Within r²SCAN-L, SbAl<sub>4</sub>PAs<sub>4</sub> (Imm2, #44) is found to have an E<sub>form</sub> of -0.36 eV atom⁻¹.
BaIr2Sn2 (I4/mmm) was studied in r2SCAN, where its E<sub>form</sub> equals -0.42 eV atom⁻¹.
BaBiO2Cl (Cmcm) was studied in r2SCAN, where its E<sub>form</sub> equals -2.24 eV atom⁻¹.
scheelite-type BaMoO4 (I41/a) was studied in r2SCAN, where its E<sub>form</sub> equals -2.80 eV atom⁻¹. When BaMoO4 (I41/a) is measured, the formation enthalpy is -1550 kJ/mol (scheelite, tetragonal, powder, 298.15 K, solution calorimetry).
Within PBEsol, HfZr<sub>5</sub>AuSn (Pmm2, #25) is found to have an E<sub>form</sub> of -0.42 eV atom⁻¹.
Within PET-MAD-S 1.6 (machine-learned potential), ZrTiZnGa (I-4m2, #119) is found to have an E<sub>form</sub> of -0.41 eV atom⁻¹.
Within r²SCAN+D3(BJ), SnGeAs<sub>2</sub>Se<sub>2</sub> (Pnna, #52) is found to have an E<sub>form</sub> of -0.22 eV atom⁻¹.
Within PBEsol, Ga<sub>7</sub>Te<sub>10</sub> (R32, #155) is found to have an E<sub>form</sub> of -0.28 eV atom⁻¹. In the lab, it shows a formation enthalpy of -0.584 eV per atom (relying on a tabulated enthalpy of Ga₂Te₃, at 298 K, by the electromotive force method).
Within LAK, Ag2ZnSnS4 (P-42m) (P-42m order with 33% unlike pairs) (remark: doubtful: it includes the strain energy of another functional's geometry) is found to have an E<sub>form</sub> of -0.37 eV atom⁻¹.
Within r2SCAN, Ga3O3(PO4) (R3m) is found to have an E<sub>form</sub> of -2.21 eV atom⁻¹.
spinel Mn ferrite (Fd-3m, #227) was studied in revPBE+D3 (remark: D3 may have made this false), where its E<sub>form</sub> equals -1.33 eV atom⁻¹. When MnFe2O4 (Fd-3m) is measured, the formation enthalpy is -1230 kJ/mol, or -1.82 eV/atom (298 K, thermochemical tables).
Within r2SCAN, RbPO2F2 (Pnma) is found to have an E<sub>form</sub> of -2.71 eV atom⁻¹.
Li<sub>2</sub>MnSbSe<sub>4</sub> (P2/m, #10) was studied in r2SCAN, where its E<sub>form</sub> equals -0.84 eV atom⁻¹.
Within r²SCAN+rVV10, RbLiTiTe<sub>3</sub> (P2<sub>1</sub>/m, #11) is found to have an E<sub>form</sub> of -1.03 eV atom⁻¹.
Within r2SCAN, LaPdGe (P-6m2, #187) is found to have an E<sub>form</sub> of -1.00 eV atom⁻¹.
Cs<sub>4</sub>P<sub>3</sub> (Cmcm, #63) was studied in r²SCAN+rVV10, where its E<sub>form</sub> equals -0.55 eV atom⁻¹.
Within r2SCAN, Pd<sub>2</sub>Tl<sub>3</sub> (P-3m1, #164) is found to have an E<sub>form</sub> of -0.18 eV atom⁻¹.
MgHgCd<sub>2</sub>Se<sub>4</sub> (I-42m, #121) was studied in r²SCAN+rVV10, where its E<sub>form</sub> equals -0.78 eV atom⁻¹.
Mg15Ti2O14NF4 (P2/m) was studied in r2SCAN, where its E<sub>form</sub> equals -3.02 eV atom⁻¹.
RhPdNi2Ge2 (P4mm) was studied in OFR2 (remark: doubtful: it includes the strain energy of another functional's geometry), where its E<sub>form</sub> equals -0.43 eV atom⁻¹.
Ti<sub>2</sub>ZrSe<sub>5</sub>Te (P3m1, #156) was studied in HSE06 (remark: doubtful: it includes the strain energy of another functional's geometry), where its E<sub>form</sub> equals -1.29 eV atom⁻¹.
Mo<sub>13</sub>C<sub>10</sub> (Immm, #71) was studied in r2SCAN, where its E<sub>form</sub> equals -0.02 eV atom⁻¹.
LaAuGe (P-6m2, #187) was studied in optPBE-vdW, where its E<sub>form</sub> equals -0.86 eV atom⁻¹.
scandium trifluoride (R-3c, #167) was studied in r2SCAN, where its E<sub>form</sub> equals -4.26 eV atom⁻¹. In the lab, ScF3 (Pm-3m) shows a formation enthalpy of -1629 kJ/mol (298.15 K, fluorine calorimetry).